Computed values

| Formula | Space group | Case | Method | Remark | Result | experimental value |
|---|---|---|---|---|---|---|
| GaKGeSe3 | #63 | - | r2SCAN+rVV10 | - | hull distance 86 meV per atom; energy of cohesion 3.44 eV per atom; density 4.44 g/cc | - |
| CeNaPo2 | #166 | - | r2SCAN+rVV10 | - | energy of cohesion 3.90 eV per atom; density 6.75 g/cc; formation energy per atom including spin-orbit coupling -1.208 eV per atom | - |
| TiNi6Si | Fm-3m | - | DFT (r2SCAN) | - | V/N 11 Å^3/atom | - |
| AlAuMg2 | #194 | (10-10)-oriented surface, terminated by Mg2Au over Mg2Au | DFT (r2SCAN) | - | work function 3.7 eV | - |
| PtSiSb | Pbca | Si vacancy, in the growth that favours it most | r2SCAN with HSE06 band edges | - | defect formation energy at mid-gap 2.42 eV | - |
| In4TeSe2S | #8 | -1.5% equibiaxial strain in (100) | HSE06+D3(BJ) | - | lowest zone-centre optic mode frequency (negative when imaginary) 41.03 cm⁻¹ | - |
| Cr4P3 | #12 | - | DFT (r2SCAN) | - | chromium 3d density of states at the Fermi energy per eV per chromium atom 0.62; phosphorus 3p density of states at the Fermi energy per eV per phosphorus atom 0.12 | - |
| SrPdCu2Ga4 | R-3m | - | DFT (r2SCAN) | - | rigidity modulus 35.9 GPa; E 92.9 GPa; Poisson's ratio ν 0.30; density 6.92 g/cc; bulk modulus (K) 74.4 GPa; elastic anisotropy index Aᵁ 1.9 | - |
| junction between AlN and AlxGa1−xN (x = 0.75), strained to AlN (0001) | - | - | HSE06 + spin-orbit coupling | - | conduction band step from AlN to Al0.75Ga0.25N -0.467 eV; calculated energy gap of AlN 5.64 eV; calculated energy gap of Al0.75Ga0.25N 5.04 eV | - |
| tetragonal scheelite VBiO4 | - | - | DFT (r2SCAN) | - | lowest zone-centre optic mode frequency (negative when imaginary) 55.44 cm⁻¹; orientationally averaged electronic relative permittivity ε_r,∞ 6.457; zero-frequency electronic refractive index (directional average) 2.541; optical birefringence (extraordinary minus ordinary) -0.200 | VBiO4 (phase not stated): refractive index = 2.45 (at 670 nm, mean index) |
| Pd2SrP2 | #139 | - | r2SCAN+rVV10 | - | V/N 17 Å^3/atom | volume = 17.48 Å³/atom (diffraction) |
| TiZr5Sc3 | #189 | - | DFT (r2SCAN) | - | rms Fermi velocity 2.77 10⁵ m/s; plasma frequency for light polarized along a 2.38 eV; ω_p (E ∥ b) 2.38 eV; plasma energy along the c direction 3.85 eV | - |
| Ga2CoLa5 | #55 | - | DFT (r2SCAN) | - | lanthanum 5d density of states at the Fermi energy per eV per lanthanum atom 0.76; lanthanum 4f density of states at the Fermi energy per eV per lanthanum atom 0.085; cobalt 3d density of states at the Fermi energy per eV per cobalt atom 0.29; gallium 4s density of states at the Fermi energy per eV per gallium atom 0.015; gallium 4p density of states at the Fermi energy per eV per gallium atom 0.67 | - |
| PdO2Cl2 | #2 | - | r2SCAN+rVV10 | - | V_zz(Cl) -19.4 ×10²¹ V/m²; EFG asymmetry (Cl) 0.21; absolute value of eQV_zz/h at the chlorine nucleus 38.3 MHz; highest-frequency Cl NQR line 19.3 MHz; V_zz(O) 14.3 ×10²¹ V/m²; EFG asymmetry (O) 0.00 | - |
| Hf8C3N2 | #12 | - | DFT (r2SCAN) | - | number of electrons in occupied 5d states per Hf atom 2.8; occupied Hf 5d band center relative to the Fermi level -2.89 eV; number of electrons in occupied 2p states per C atom 3.3; occupied C 2p band center relative to the Fermi level -3.77 eV; number of electrons in occupied 2p states per N atom 4.1; occupied N 2p band center relative to the Fermi level -5.31 eV | - |
| NpLi2NaCl6 | #146 | - | hybrid DFT (HSE06) | - | calculated bandgap 3.9 eV | - |
| Ca2RbCs3F9 | #164 | - | hybrid DFT (HSE06) | - | calculated bandgap 0.0 eV | - |
| Mg2CdZn2Se5 | Imm2 | - | perturbation theory (r2SCAN) | - | ε_∞ used in AMSET 5.4 | - |
| PdBaTe | #109 | As_Te, at the chemical potential limit most favorable to the defect | r2SCAN+rVV10 with HSE06 band edges | further charges may be stable | formation energy (charge -1, Fermi level at VBM) 1.10 eV | - |
| Sn4Au2Ni | #12 | - | DFT (r2SCAN) | - | minimum Ni–Sn interatomic distance 2.61 Å; minimum Au–Sn interatomic distance 2.77 Å | - |
| a-Te-Sb-Ga-Se (37 at.% Sb, 17 at.% Ga and 6 at.% Se, balance Te) | - | - | r2SCAN+rVV10 | a learned potential made the glass; its conductivities tend to be high | κ_min (Cahill-Pohl, 300 K) 0.27 W/m·K; Cahill–Pohl κ_min in the high-temperature limit 0.28 W/m·K; P-wave velocity V_P 2.45 km/s; transverse acoustic velocity 1.33 km/s | - |
| CuCoSrGe2 | #119 | - | DFT (r2SCAN) | - | density 6.477 g/cc; mean nearest-neighbour distance 2.594 Å; unit cell dimension a 4.187 Å; length of lattice vector c 10.40 Å; mean distance d_avg of the 4 nearest atoms from the Co site 2.427 Å | - |
| Bi2OF4 | #15 | - | DFT (r2SCAN) | - | ΔE_f -2.3 eV per atom | - |
| Fe8Nb3Mg | #160 | - | DFT (r2SCAN) | - | ⟨q_Bader⟩(Mg) 1.57 e; ⟨q_Bader⟩(Nb) 0.81 e; ⟨q_Bader⟩(Fe) -0.50 e | - |
| beta-RbMnCl3·2H2O | - | - | r2SCAN+U | - | number of electrons in occupied 4p states per Rb atom 6.0; normalized first moment of the occupied Rb 4p projected density of states about the VBM -9.38 eV; number of electrons in occupied 3d states per Mn atom 5.2; normalized first moment of the occupied Mn 3d projected density of states about the VBM -2.36 eV; number of electrons in occupied 2p states per O atom 5.1; normalized first moment of the occupied O 2p projected density of states about the VBM -5.12 eV | - |
| Bi2SnLa4Te | #119 | - | r2SCAN+rVV10 | - | ΔE_f -1.4 eV per atom | - |
| Ga2SbOCl7 | #11 | - | r2SCAN+rVV10 | - | Pugh ratio (K/G) 1.68; longitudinal sound velocity 2.53 km/s; transverse speed of sound 1.46 km/s; average sound speed v_avg 1.62 km/s; Debye temp. 162 K; minimum lattice thermal conductivity κ_min 0.34 W/m·K | - |
| gittinsite (ZrCaSi2O7) | - | Zr_Si | r2SCAN with HSE06 band edges | - | no. of unpaired e⁻ (charge +3) 1; no. of unpaired e⁻ (charge +2) 0.00; no. of unpaired e⁻ (charge +1) 1; no. of unpaired e⁻ (charge 0) 0.00; no. of unpaired e⁻ (charge -1) 1; no. of unpaired e⁻ (charge -2) 0.00 | - |
| In3NSb2 | #119 | (100)-oriented surface, 4.2-Å-thick slab | r2SCAN+D3(BJ)-ATM | - | work function 4.5 eV | - |
| Ga2In3P3Sb2 | #160 | +3% [1-100] uniaxial strain, lateral dimensions fixed | PET-OMat-S+D3(BJ) (machine-learned potential) | - | lowest zone-centre optic mode frequency (negative when imaginary) 23.95 cm⁻¹ | - |
| MgB2O4 | #15 | (100)-oriented surface, terminated by B over 2 O, from the bulk band edges | hybrid DFT (HSE06) | - | surface electron affinity (EA) -0.8 eV | - |
| Nb2Si5C4Ge3 | #160 | pressurized to 1 GPa | DFT (r2SCAN) | - | density 4.833 g/cc; mean nearest-neighbour distance 2.074 Å; average first-shell bond length around the Nb site 2.094 Å | - |